AgSc2S4 in Fd-3m by DFT (r2SCAN) -> stiffness coefficient c11 85.9 GPa, stiffness coefficient c12 65.3 GPa, stiffness coefficient c44 22.1 GPa
(C₆H₆O₂)(C₁₀H₂N₄) in P1̄ by r2SCAN+rVV10 -> stiffness coefficient c11 27.8 GPa, stiffness coefficient c12 11.4 GPa, stiffness coefficient c13 14.0 GPa, stiffness coefficient c22 20.2 GPa, stiffness coefficient c23 5.8 GPa, stiffness coefficient c33 22.3 GPa
GaMg₅Sc₆ in Cmmm by DFT (r2SCAN) -> stiffness coefficient c44 63.5 GPa, stiffness coefficient c55 62.5 GPa, stiffness coefficient c66 13.2 GPa
P₄S₃Sc₈ in C2/m by DFT (r2SCAN) -> stiffness coefficient c11 216 GPa, stiffness coefficient c12 33.9 GPa, stiffness coefficient c13 35.6 GPa, stiffness coefficient c22 211 GPa, stiffness coefficient c23 37.1 GPa, stiffness coefficient c33 209 GPa
As₄FeSi₄ in P1 by DFT (r2SCAN) -> stiffness coefficient c24 26.4 GPa, stiffness coefficient c25 -9.9 GPa, stiffness coefficient c26 -5.2 GPa, stiffness coefficient c34 -12.2 GPa, stiffness coefficient c35 7.5 GPa, stiffness coefficient c36 1.4 GPa
zinc blende InP in F4̄3m by r2SCAN+rVV10 -> stiffness coefficient c11 99.7 GPa, stiffness coefficient c12 56.2 GPa, stiffness coefficient c44 45.7 GPa; vs experiment: C11 102.2 GPa (zinc blende, 300 K), C12 57.6 GPa (cubic ZnS structure), C44 46 GPa
C₆H₁₇GeN₃S₃ in P1̄ by r2SCAN+rVV10 -> stiffness coefficient c24 -3.0 GPa, stiffness coefficient c25 2.3 GPa, stiffness coefficient c26 -1.8 GPa, stiffness coefficient c34 -1.9 GPa, stiffness coefficient c35 9.0 GPa, stiffness coefficient c36 -1.7 GPa
Nb₂Ti in C2/m by DFT (r2SCAN) (remark: elastically unstable) -> stiffness coefficient c46 -12.7 GPa
CuSeTl in P4/nmm by r2SCAN+rVV10 -> stiffness coefficient c11 61.3 GPa, stiffness coefficient c12 14.4 GPa, stiffness coefficient c13 32.2 GPa, stiffness coefficient c33 39.3 GPa, stiffness coefficient c44 3.3 GPa, stiffness coefficient c66 13.7 GPa
B₂BaBe₂O₆ in Fddd by DFT (r2SCAN) -> stiffness coefficient c11 101 GPa, stiffness coefficient c12 36.9 GPa, stiffness coefficient c13 90.0 GPa, stiffness coefficient c22 198 GPa, stiffness coefficient c23 55.2 GPa, stiffness coefficient c33 300 GPa
Fe₅O₈ in C2/m by r2SCAN+U -> stiffness coefficient c46 19.5 GPa
Ag₂F₇Si in C2/c by r2SCAN+rVV10 -> stiffness coefficient c44 13.2 GPa, stiffness coefficient c55 27.3 GPa, stiffness coefficient c66 10.0 GPa, stiffness coefficient c15 12.9 GPa, stiffness coefficient c25 -1.4 GPa, stiffness coefficient c35 -17.8 GPa
CrIrSbO6 in P42nm by r2SCAN+U -> stiffness coefficient c11 299 GPa, stiffness coefficient c12 217 GPa, stiffness coefficient c13 166 GPa, stiffness coefficient c33 492 GPa, stiffness coefficient c44 106 GPa, stiffness coefficient c66 234 GPa
MoSi₄W in C2/m by DFT (r2SCAN) -> stiffness coefficient c46 2.3 GPa
BaMnS₃ in C2/c by DFT (r2SCAN) -> stiffness coefficient c46 1.8 GPa
Ba₂InSi in Amm2 by DFT (r2SCAN) -> stiffness coefficient c44 17.9 GPa, stiffness coefficient c55 7.8 GPa, stiffness coefficient c66 18.6 GPa